DFT results

V5W4Rh (P4/mmm) was studied in r2SCAN meta-GGA, where its field gradient Vzz (Rh) equals -9.24 ×10²¹ V/m² and its field gradient's asymmetry (Rh) equals 0.00. Within r²SCAN + SOC, karrooite (MgTi2O5) is found to have a valence spin splitting of 0.00 meV, a valence spin splitting coefficient α of 0.00 eV Å, a conduction spin splitting of 0.00 meV and a conduction spin splitting coefficient α of 0.00 eV Å. Within r2SCAN meta-GGA, K2Hg3F8 (C2/m) is found to have an electron density of states mass of 0.71 m_e, an effective density of conduction states at 300 K of 1.5e+19 per cm³, a distance to the next conduction band of 2.48 eV, a hole mass of 6.8 m_e, a hole density of states mass of 8.2 m_e and an effective density of valence states at 300 K of 5.8e+20 per cm³. Within r2SCAN meta-GGA, ScPd2Ga (Fm-3m) is found to have a mean Bader basin volume (Sc) of 9.9 Å³, a mean Bader basin volume (Pd) of 19.5 Å³ and a mean Bader basin volume (Ga) of 14.6 Å³. Within r2SCAN meta-GGA, Ca2InSbO6 (P21/c) is found to have a bulk modulus of 158 GPa. Eu2ScMoO6 (P21/c) was studied in r²SCAN+U, where its electrons per atom (filled shells, Eu 5d) equals 1.0, its band centre from the Fermi level (filled shells, Eu 5d) equals -4.63 eV, its electrons per atom (filled shells, Eu 4f) equals 6.5, its band centre from the Fermi level (filled shells, Eu 4f) equals -0.69 eV, its electrons per atom (filled shells, Sc 3d) equals 1.2 and its band centre from the Fermi level (filled shells, Sc 3d) equals -4.74 eV. A Zn-for-Pt substitution (ZnPt) in WRhPtNi (I-4m2) (substituted fraction x = 1/8) was studied in r²SCAN+rVV10, where its density of states within about 0.4 eV of the Fermi level equals 0.646 states/eV per atom. Au3Ga2Bi (Pmmn) was studied in r2SCAN meta-GGA, where its mean Bader basin volume (Au) equals 23.5 Å³, its mean Bader basin volume (Ga) equals 14.5 Å³ and its mean Bader basin volume (Bi) equals 24.8 Å³. Ba2Au7Bi (P-4m2) was studied in r2SCAN meta-GGA, where its absorption of a small sphere in water (400 to 700 nm) equals 26 μm²/μm³ and its absorption of a small sphere in water (700 to 1350 nm) equals 6.2 μm²/μm³. Within r²SCAN+rVV10, AgAlSnSe4 (I-4) is found to have an isochoric specific heat at 298 K of 0.287 J/(g K). K2SrPuO4 (P2/m) was studied in r²SCAN+U, where its sizes of spin moments (with spin-orbit coupling, Pu) equals 3.38 μB. Gd3Si5 on AlGaSb2(001) was studied in r²SCAN with HSE06 band edges (remark: this method failed a lab check: a barrier's change between two contacts on one III–V crystal; this method failed a lab check: a barrier's change between two nitrides or other such compounds on Si or Ge; 4f levels left out), where its electron barrier equals 0.329 eV and its hole barrier equals 0.519 eV. ordered AgAlTe0.5S1.5 (C2) was studied in r2SCAN meta-GGA, where its field gradient Vzz (Te) equals 16.1 ×10²¹ V/m² and its field gradient's asymmetry (Te) equals 0.98. Within r2SCAN meta-GGA, RhIrAl2 (P4/mmm) is found to have a unscreened plasma energy of free electrons of 4.54 eV, a least unscreened plasma energy over polarisations of 4.46 eV, a lowest plasmon of 20.13 eV, a sunlight absorbed by an opaque piece of 48 %, a daylight through a 10 nm film of 33 % and a width of hyperbolic range of 0.00 eV. ScMg2Zn3 (P4/mmm) was studied in r2SCAN meta-GGA, where its width of hyperbolic range equals 0.00 eV and its mean interband ε2 from 800 to 2500 nm equals 51. Within r2SCAN meta-GGA, ordered K1.5Na0.5PO3F (P-3m1) is found to have a hole mass (in the ab plane) of 2.0 m_e. Cu3O2(SeO4) (Cmc21) was studied in r2SCAN meta-GGA, where its density equals 5.18 g/cm³. Within r2SCAN meta-GGA, BaAu12Ga6 (R-3m) is found to have an electrons per atom (filled shells, Ba 5p) of 6.0, a band centre from the Fermi level (filled shells, Ba 5p) of -13.81 eV, an electrons per atom (filled shells, Au 5d) of 9.7, a band centre from the Fermi level (filled shells, Au 5d) of -4.80 eV, an electrons per atom (filled shells, Ga 4s) of 1.4 and a band centre from the Fermi level (filled shells, Ga 4s) of -6.79 eV. Within r²SCAN+rVV10 shifted to the HSE06 gap, Ba4CrAs4 (P42/nmc) is found to have a refractive index at 589 nm (across c) of 3.04 and a refractive index at 589 nm (along c) of 3.39. Within PET-OMat-S (machine-learned potential), Mo4N3 (I4/mmm) is found to have a volume of 11.0 Å³/atom. Within PBEsol + SOC, Ca2MgPt2 (Immm) is found to have an electron phonon coupling lambda of 0.22, a three lowest branches share of lambda of 36 %, a superconducting temperature of 0.00 K, a superconducting temperature anisotropic of 0.00 K, a Sommerfeld coefficient with phonon enhancement of 6.6 mJ/(K² mol of formula units) and a states of both spins at Fermi level of 0.46 per eV per atom. Within r2SCAN meta-GGA, HfTaN (P4/nmm) (remark: metallic, and in good metals electrons carry most of the heat) is found to have an electronic thermal conductivity by Wiedemann Franz at 300 K of 28 W/(m K), a bulk over shear modulus of 1.92, a longitudinal sound speed of 5.21 km/s, a transverse sound speed of 2.89 km/s, a mean sound speed of 3.22 km/s, a Debye temperature of 397 K and a minimum lattice thermal conductivity of 1.0 W/(m K). Within r2SCAN meta-GGA, Ti2Si(321) (I4/mcm) is found to have a surface energy of 2.52 J/m2. amorphous (ZnO)0.551(Ga2O3)0.268(In2O3)0.181 was studied in r²SCAN+rVV10 (remark: a learned potential made the glass), where its harmonic heat capacity (100 K) equals 0.204 J/(g K), its harmonic heat capacity (150 K) equals 0.293 J/(g K), its harmonic heat capacity (200 K) equals 0.360 J/(g K), its harmonic heat capacity (250 K) equals 0.410 J/(g K), its harmonic heat capacity (300 K) equals 0.446 J/(g K) and its harmonic heat capacity (400 K) equals 0.492 J/(g K). Fr2LiMoBr6 (Fm-3m) was studied in r²SCAN+U+rVV10, where its electrons per atom (filled shells, Mo 4d) equals 4.6, its band centre from the valence band top (filled shells, Mo 4d) equals -2.50 eV, its electrons per atom (filled shells, Br 4p) equals 5.6 and its band centre from the valence band top (filled shells, Br 4p) equals -1.58 eV. KPuSn2Br8 (P2/m) was studied in r²SCAN+rVV10, where its electron density of states mass equals 7.4 m_e, its effective density of conduction states at 300 K equals 5e+20 per cm³, its distance to the next conduction band of its spin equals 0.00 eV, its distance to the conduction bottom of the other spin equals 1.21 eV, its hole density of states mass equals 16 m_e and its effective density of valence states at 300 K equals 1.5e+21 per cm³. A Li-for-Mg substitution (LiMg) in MgGa2SnAs4 (I-42m) was studied in HSE06 hybrid DFT, where its transition level above valence band (0/-1) equals 0.03 eV and its transition level below conduction band (0/-1) equals 1.14 eV. A Zn-for-Ta substitution (ZnTa) in B-Ta2O5 (under the most favorable growth conditions for the defect) was studied in r²SCAN with HSE06 band edges (remark: further charges may be stable), where its formation energy with Fermi level in mid gap equals 2.31 eV. Within DD-RSH-CAM, a Li-for-Ca substitution (LiCa) in Ca3HfZr2N6 (C2/m) (Wyckoff position 2a (0, 0, 0)) is found to have a transition level above valence band (0/-1) of 0.00 eV and a transition level below conduction band (0/-1) of 1.54 eV. RbGe3P3 (Pmc21) was studied in r²SCAN+rVV10 shifted to the HSE06 gap, where its refractive index at 589 nm (along a) equals 3.33, its refractive index at 589 nm (along b) equals 3.00 and its refractive index at 589 nm (along c) equals 3.29. SrIn2O4 (Pnma) (-1.6% biaxial strain in the (001) plane) was studied in PBE0, where its calculated smallest direct gap equals 4.387 eV. In the lab, SrIn2O4 (Pnma) shows an optical gap of 3.8 eV (from a Tauc plot, at an unstated temperature, by diffuse reflectance, on a powder). Ag2Au9Zn (P4/mmm) was studied in r2SCAN meta-GGA, where its permittivity at 633 nm (ε1) equals -14 and its permittivity at 633 nm (ε2) equals 3.3.